Computed values

Calculations on NbS3 (No. 11) with rev-vdW-DF2 yield a density of 4.33 g/cm³, an energy above competing phases of 37 meV/atom and a states at Fermi level of 0.30 per eV per atom. In experiments on NbS3 (distorted ZrSe3 type, P-1), the density is 4.143 g/cm³.
Calculations on LiAlV4O6 (No. 12) with PBE+U yield a density of 4.72 g/cm³.
Calculations on wurtzite ZnS (at 7.5 GPa) with DFT (PBEsol) yield a calculated smallest direct gap of 2.511 eV. Experiment gives ZnS (P63mc) at ambient pressure a band gap of 3.87 eV.
Calculations on Li2CuMn3O8 (C2/m) with r²SCAN+U yield a volume of 9.9 Å³/atom.
With DFT (PBEsol), we obtain for Ta2TiC3 (No. 164) a resistivity from phonons at 300 K (in the basal plane) of 15.82 μΩ cm, a resistivity from phonons at 300 K (along c) of 14.90 μΩ cm, an electron-phonon coupling constant λ of 0.576 and an electrons' mean free path at 300 K of 5.797 nm.
With r2SCAN meta-GGA, we obtain for CaCo2SbO6 (R3) a largest atomic moment of 2.52 μB, a magnetisation of 0.31 T and a lead of parallel spins over the best other order of 3 meV per magnetic atom.
Calculations on Pt2CuZn (No. 225) with r2SCAN meta-GGA yield a net moment of 0.00 μB/atom.
Calculations on rhombohedral Pb2ScTaO6 with r2SCAN meta-GGA yield a density of 8.99 g/cm³, an energy above competing phases of 10 meV/atom and a cohesive energy of 6.04 eV/atom.